Simulation summary

- MnGaAlO4 [Cmcm, #63], evaluated at temperature T = 300 K: r²SCAN+U lattice thermal conductivity 14 W m⁻¹ K⁻¹, isotope-pure lattice thermal conductivity (LTC) 14 W m⁻¹ K⁻¹, polycrystalline lattice thermal conductivity (100 nm grain size) 9.0 W m⁻¹ K⁻¹, lattice thermal diffusivity αL 5.2 mm²/s, constant-volume volumetric heat capacity ρc_v 2.68 MJ/(m³ K), heat-capacity-weighted anharmonic linewidth-to-frequency ratio in percent 1.4
- NbP2S6 [P1], at 600 K: r²SCAN+rVV10 lattice thermal conductivity 1.9 W m⁻¹ K⁻¹, isotope-pure lattice thermal conductivity (LTC) 1.9 W m⁻¹ K⁻¹, polycrystalline lattice thermal conductivity (100 nm grain size) 1.5 W m⁻¹ K⁻¹, lattice thermal diffusivity αL 1.1 mm²/s, constant-volume volumetric heat capacity ρc_v 1.78 MJ/(m³ K), heat-capacity-weighted anharmonic linewidth-to-frequency ratio in percent 3.5
- Zn2Mn2Nb2O9 [P-3c1, #165], evaluated at temperature T = 300 K: r²SCAN+U lattice thermal conductivity κL in the a direction 2.0 W m⁻¹ K⁻¹, b-axis lattice thermal conductivity 2.0 W m⁻¹ K⁻¹, lattice thermal conductivity along the c axis 2.2 W m⁻¹ K⁻¹
- PtSnS4 [P2/m, #10], evaluated at temperature T = 600 K: r²SCAN+rVV10 lattice thermal conductivity 12 W m⁻¹ K⁻¹, isotope-pure lattice thermal conductivity (LTC) 13 W m⁻¹ K⁻¹, polycrystalline lattice thermal conductivity (100 nm grain size) 7.6 W m⁻¹ K⁻¹, lattice thermal diffusivity αL 6.4 mm²/s, constant-volume volumetric heat capacity ρc_v 1.92 MJ/(m³ K), heat-capacity-weighted anharmonic linewidth-to-frequency ratio in percent 1.6
- tetragonal Tm2Ge2O7, evaluated at temperature T = 600 K: r²SCAN lattice thermal conductivity κL in the a direction 2.3 W m⁻¹ K⁻¹, b-axis lattice thermal conductivity 2.3 W m⁻¹ K⁻¹, lattice thermal conductivity along the c axis 2.8 W m⁻¹ K⁻¹
- MnP2O6 [C2/c, #15], evaluated at temperature T = 300 K: r²SCAN+U lattice thermal conductivity 4.1 W m⁻¹ K⁻¹, isotope-pure lattice thermal conductivity (LTC) 4.1 W m⁻¹ K⁻¹, polycrystalline lattice thermal conductivity (100 nm grain size) 3.5 W m⁻¹ K⁻¹, lattice thermal diffusivity αL 1.9 mm²/s, constant-volume volumetric heat capacity ρc_v 2.18 MJ/(m³ K), heat-capacity-weighted anharmonic linewidth-to-frequency ratio in percent 2.4
- LaAs2P3 [P21/m], at 300 K: r²SCAN lattice thermal conductivity 2.4 W m⁻¹ K⁻¹, isotope-pure lattice thermal conductivity (LTC) 2.4 W m⁻¹ K⁻¹, polycrystalline lattice thermal conductivity (100 nm grain size) 1.8 W m⁻¹ K⁻¹, lattice thermal diffusivity αL 1.4 mm²/s, constant-volume volumetric heat capacity ρc_v 1.66 MJ/(m³ K), heat-capacity-weighted anharmonic linewidth-to-frequency ratio in percent 1.8
- Y2MgMnO6 [P21/c], at 600 K: r²SCAN+U lattice thermal conductivity 3.6 W m⁻¹ K⁻¹, isotope-pure lattice thermal conductivity (LTC) 3.6 W m⁻¹ K⁻¹, polycrystalline lattice thermal conductivity (100 nm grain size) 2.9 W m⁻¹ K⁻¹, lattice thermal diffusivity αL 1.0 mm²/s, constant-volume volumetric heat capacity ρc_v 3.52 MJ/(m³ K), heat-capacity-weighted anharmonic linewidth-to-frequency ratio in percent 3.5
- wurtzite ZnSe, evaluated at temperature T = 300 K: r²SCAN lattice thermal conductivity κL in the a direction 17 W m⁻¹ K⁻¹, b-axis lattice thermal conductivity 17 W m⁻¹ K⁻¹, lattice thermal conductivity along the c axis 18 W m⁻¹ K⁻¹ [measured: ZnSe (F-43m): thermal conductivity 19 W/(m K) (300 K), thermal conductivity 0.19 W/(cm K), or 19 W/(m K) (298 K)]
- Na2GeTeO6 [P-31c, #163], evaluated at temperature T = 600 K: r²SCAN lattice thermal conductivity κL in the a direction 5.0 W m⁻¹ K⁻¹, b-axis lattice thermal conductivity 5.0 W m⁻¹ K⁻¹, lattice thermal conductivity along the c axis 1.7 W m⁻¹ K⁻¹
- Na2Fe2OSe2 [I4/mmm, #139], evaluated at temperature T = 300 K: r²SCAN lattice thermal conductivity κL in the a direction 4.0 W m⁻¹ K⁻¹, b-axis lattice thermal conductivity 4.0 W m⁻¹ K⁻¹, lattice thermal conductivity along the c axis 1.5 W m⁻¹ K⁻¹
- Ruddlesden-Popper SrLa2Al2O7 [I4/mmm, #139], evaluated at temperature T = 300 K: r²SCAN lattice thermal conductivity κL in the a direction 9.3 W m⁻¹ K⁻¹, b-axis lattice thermal conductivity 9.3 W m⁻¹ K⁻¹, lattice thermal conductivity along the c axis 6.7 W m⁻¹ K⁻¹
- MgCdS2 [P3m1], at 300 K: r²SCAN lattice thermal conductivity κL in the a direction 15 W m⁻¹ K⁻¹, b-axis lattice thermal conductivity 15 W m⁻¹ K⁻¹, lattice thermal conductivity along the c axis 11 W m⁻¹ K⁻¹
- Mg2AlCr3S8 [R-3m], at 300 K: r²SCAN lattice thermal conductivity κL in the a direction 19 W m⁻¹ K⁻¹, b-axis lattice thermal conductivity 19 W m⁻¹ K⁻¹, lattice thermal conductivity along the c axis 17 W m⁻¹ K⁻¹
- Zn2VN3 [Cmc21, #36], evaluated at temperature T = 300 K: r²SCAN lattice thermal conductivity κL in the a direction 27 W m⁻¹ K⁻¹, b-axis lattice thermal conductivity 27 W m⁻¹ K⁻¹, lattice thermal conductivity along the c axis 29 W m⁻¹ K⁻¹
- BaSi4O9 [P-6c2], at 600 K: r²SCAN lattice thermal conductivity κL in the a direction 2.2 W m⁻¹ K⁻¹, b-axis lattice thermal conductivity 2.2 W m⁻¹ K⁻¹, lattice thermal conductivity along the c axis 5.2 W m⁻¹ K⁻¹
- Rb2P2S6 [Immm, #71], evaluated at temperature T = 300 K: r²SCAN+rVV10 lattice thermal conductivity 0.86 W m⁻¹ K⁻¹, isotope-pure lattice thermal conductivity (LTC) 0.87 W m⁻¹ K⁻¹, polycrystalline lattice thermal conductivity (100 nm grain size) 0.74 W m⁻¹ K⁻¹, lattice thermal diffusivity αL 0.64 mm²/s, constant-volume volumetric heat capacity ρc_v 1.35 MJ/(m³ K), heat-capacity-weighted anharmonic linewidth-to-frequency ratio in percent 4.8
- half-Heusler HfRhSb [F-43m, #216], evaluated at temperature T = 300 K: r²SCAN lattice thermal conductivity 19 W m⁻¹ K⁻¹, isotope-pure lattice thermal conductivity (LTC) 19 W m⁻¹ K⁻¹, polycrystalline lattice thermal conductivity (100 nm grain size) 11 W m⁻¹ K⁻¹, lattice thermal diffusivity αL 9.7 mm²/s, constant-volume volumetric heat capacity ρc_v 1.93 MJ/(m³ K), heat-capacity-weighted anharmonic linewidth-to-frequency ratio in percent 0.45
- Ba3Sc2O5Te [P4/mmm], at 600 K: r²SCAN lattice thermal conductivity 2.0 W m⁻¹ K⁻¹, isotope-pure lattice thermal conductivity (LTC) 2.0 W m⁻¹ K⁻¹, polycrystalline lattice thermal conductivity (100 nm grain size) 1.7 W m⁻¹ K⁻¹, lattice thermal diffusivity αL 0.96 mm²/s, constant-volume volumetric heat capacity ρc_v 2.09 MJ/(m³ K), heat-capacity-weighted anharmonic linewidth-to-frequency ratio in percent 5.5
- SrCa3F8 [Pm-3m], at 600 K: r²SCAN lattice thermal conductivity 2.9 W m⁻¹ K⁻¹, isotope-pure lattice thermal conductivity (LTC) 2.9 W m⁻¹ K⁻¹, polycrystalline lattice thermal conductivity (100 nm grain size) 2.5 W m⁻¹ K⁻¹, lattice thermal diffusivity αL 1.0 mm²/s, constant-volume volumetric heat capacity ρc_v 2.85 MJ/(m³ K), heat-capacity-weighted anharmonic linewidth-to-frequency ratio in percent 7.4
- Sr3LaNb3O12 [R3, #146], evaluated at temperature T = 300 K: r²SCAN lattice thermal conductivity κL in the a direction 2.4 W m⁻¹ K⁻¹, b-axis lattice thermal conductivity 2.4 W m⁻¹ K⁻¹, lattice thermal conductivity along the c axis 1.8 W m⁻¹ K⁻¹
- Si2BP [I-42d, #122], evaluated at temperature T = 300 K: r²SCAN lattice thermal conductivity 160 W m⁻¹ K⁻¹, isotope-pure lattice thermal conductivity (LTC) 170 W m⁻¹ K⁻¹, polycrystalline lattice thermal conductivity (100 nm grain size) 41 W m⁻¹ K⁻¹, lattice thermal diffusivity αL 85 mm²/s, constant-volume volumetric heat capacity ρc_v 1.92 MJ/(m³ K), heat-capacity-weighted anharmonic linewidth-to-frequency ratio in percent 0.19
- Sr3CoN3 [P63/m, #176], evaluated at temperature T = 600 K: r²SCAN lattice thermal conductivity 2.7 W m⁻¹ K⁻¹, isotope-pure lattice thermal conductivity (LTC) 2.7 W m⁻¹ K⁻¹, polycrystalline lattice thermal conductivity (100 nm grain size) 1.9 W m⁻¹ K⁻¹, lattice thermal diffusivity αL 1.3 mm²/s, constant-volume volumetric heat capacity ρc_v 2.10 MJ/(m³ K), heat-capacity-weighted anharmonic linewidth-to-frequency ratio in percent 4.4
- NdCrO3 [Pnma], at 300 K: r²SCAN+U lattice thermal conductivity 8.7 W m⁻¹ K⁻¹, isotope-pure lattice thermal conductivity (LTC) 8.8 W m⁻¹ K⁻¹, polycrystalline lattice thermal conductivity (100 nm grain size) 4.5 W m⁻¹ K⁻¹, lattice thermal diffusivity αL 3.1 mm²/s, constant-volume volumetric heat capacity ρc_v 2.77 MJ/(m³ K), heat-capacity-weighted anharmonic linewidth-to-frequency ratio in percent 1.6